First-principles data

With r2SCAN+rVV10, we obtain for I4/mmm Dy2O2Te(103) on I4/mmm Bi2O2Te(103) a work of separation of 1.67 J/m², a shortest distance across of 2.26 Å and an interface dipole of -0.23 eV.
Calculations on Rb2SiS3 [C2/m] (element: Si) with r2SCAN, harmonic yield a lowest optical phonon at Γ (negative if imaginary) by r2SCAN of 36 cm⁻¹, a highest phonon at Γ without the LO shift by r2SCAN of 587 cm⁻¹, a lowest phonon among the waves that double the cell (negative if imaginary) by r2SCAN of 25 cm⁻¹, a most imaginary phonon (negative, or 0 if there is none) by r2SCAN of 0 cm⁻¹, a top of the phonon spectrum by r2SCAN of 622 cm⁻¹ and a mean phonon frequency by r2SCAN of 197 cm⁻¹.
With r2SCAN+U, we obtain for RbCeSn2Cl8 [C2/m] an energy above hull of 63 meV/atom and a density of 2.97 g/cm³.
Calculations on Rb3CeBi3S8 [R-3m] with r2SCAN+rVV10 shifted to the HSE06 gap yield a calculated onset above band gap of 0.32 eV, an onset of direct absorption at 10 per μm of 3.19 eV, a direct absorption at 589 nm of 0.00 per μm and an efficiency of an ideal solar cell 0.5 μm thick by direct absorption of 11.9 %.
Calculations on 15R-SiC with r2SCAN yield a lowest optical phonon at the zone centre (negative if imaginary) of 170.5 cm⁻¹.
Calculations on BiMo2F11 [Ibam] with r2SCAN+U yield a formation energy of -2.66 eV/atom.
Calculations on ScIn2GaN4 [C2/m] (-1.5% biaxial strain in the (010) plane) with PBEsol yield a static dielectric constant of 50.8.
Calculations on Mg3Ni4As4 [Immm] with r2SCAN yield a bulk modulus of 116 GPa.
With r2SCAN, we obtain for PdPt4Au2 [Cmmm] a permittivity at 633 nm (ε1) of -17 and a permittivity at 633 nm (ε2) of 20.
With PBEsol+DMFT, we obtain for TaTi2C3 [P-3m1] a largest lasting moment of a d shell in the paramagnet of 0.000 μB and a largest instantaneous moment of a d shell of 1.499 μB.
Calculations on TiV6Mo2 [C2/m] with r2SCAN yield a quadrupole coupling size (Mo) of 0.955 MHz and a highest NQR line (Mo) of 0.259 MHz.
Calculations on lithium substituting for magnesium (Li_{Mg}) in Ca2MgO3 [P-3m1] with r2SCAN with HSE06 band edges (remark: further charges may be stable) yield a unpaired electrons (charge 0) of 1 and a unpaired electrons (charge -1) of 0.00.
With r2SCAN, we obtain for CaRhPdGe2 [I-4m2] a colour CIELAB (L*) of 75, a colour CIELAB (a*) of -1, a colour CIELAB (b*) of 12 and a colour CIELAB (C*) of 12.
With r2SCAN with spin–orbit coupling, we obtain for holes in HfTi2Ni4As4 [Pm] (remark: The undoped crystal's own electrons and holes change the coefficient by 10 μV/K or more up to 10²⁰ per cm³ at 300 K, up to 10²¹ at 600 K and up to 10²¹ at 900 K, and the second set's often at heavier doping and lower temperature too. Those values, of which some even have their sign reversed, hang on the overlap, and on giving electrons and holes the same relaxation time. r2SCAN can close a real gap. HSE06 gives these bands no gap) a highest power factor over relaxation time (300 K) of 1.8 ×10¹⁰ W/(m K² s), a highest power factor over relaxation time (600 K) of 1.7 ×10¹⁰ W/(m K² s) and a highest power factor over relaxation time (900 K) of 0.84 ×10¹⁰ W/(m K² s).
With HSE06 with spin–orbit coupling, we obtain for Zn2Sn2Sb3As [C2] a undoped conductivity over relaxation time (third, 300 K) of 0.00051 ×10¹⁸ per Ω m s, a undoped conductivity over relaxation time (third, 600 K) of 0.047 ×10¹⁸ per Ω m s and a undoped conductivity over relaxation time (third, 900 K) of 0.31 ×10¹⁸ per Ω m s.
Calculations on MoRu4Co [R3] (+1.6% biaxial strain in the (0001) plane) with PBEsol yield a calculated band gap of 0.00 eV.
Calculations on the (10-11) surface of DyAl2Si2 [P-3m1] with the study of adsorption in HSE06 (starting from r2SCAN's structures) yield an adsorption energy of H by HSE06 of -0.555 eV, an adsorption energy of CO by HSE06 of -0.64 eV and an adsorption energy of H less that of CO by HSE06 of 0.08 eV.
Calculations on Cs2PdCdH6 [Fm-3m] with r2SCAN yield an electron density of states mass of 6.7 m_e, an effective density of conduction states at 300 K of 4.3e+20 per cm³, a distance to the next conduction band of 0.00 eV, a hole mass of 0.27 m_e, a hole density of states mass of 0.83 m_e and an effective density of valence states at 300 K of 1.9e+19 per cm³.
With r2SCAN, we obtain for NiRhCu2 [C2/m] a permittivity at 633 nm (ε1) of -12 and a permittivity at 633 nm (ε2) of 20.
Calculations on AgTaO2(SeO3) [Pbcm] with r2SCAN shifted to the HSE06 gap yield a refractive index at 589 nm (along a) of 2.09, a refractive index at 589 nm (along b) of 2.05 and a refractive index at 589 nm (along c) of 2.10.
Calculations on the silver vacancy (V_{Ag}) in NaAgZnF4 [Imma] with r2SCAN with HSE06 band edges (remark: further charges may be stable) yield a unpaired electrons (charge 0) of 1 and a unpaired electrons (charge -1) of 0.00.
With r2SCAN, we obtain for BaAg10Zn2 [Fmmm] a colour CIELAB (L*) of 91, a colour CIELAB (a*) of 1, a colour CIELAB (b*) of 3 and a colour CIELAB (C*) of 3.
With r2SCAN, we obtain for Na6Ge2S7 [C2/c] a bulk over shear modulus of 2.01, a longitudinal sound speed of 4.23 km/s, a transverse sound speed of 2.32 km/s, a mean sound speed of 2.58 km/s, a Debye temperature of 270 K and a minimum lattice thermal conductivity of 0.61 W/(m K).
With LDA, we obtain for LaSF [P4/nmm] a volume of 18.2 Å³/atom. Measurements on it find a volume of 19.09 Å³/atom (diffraction).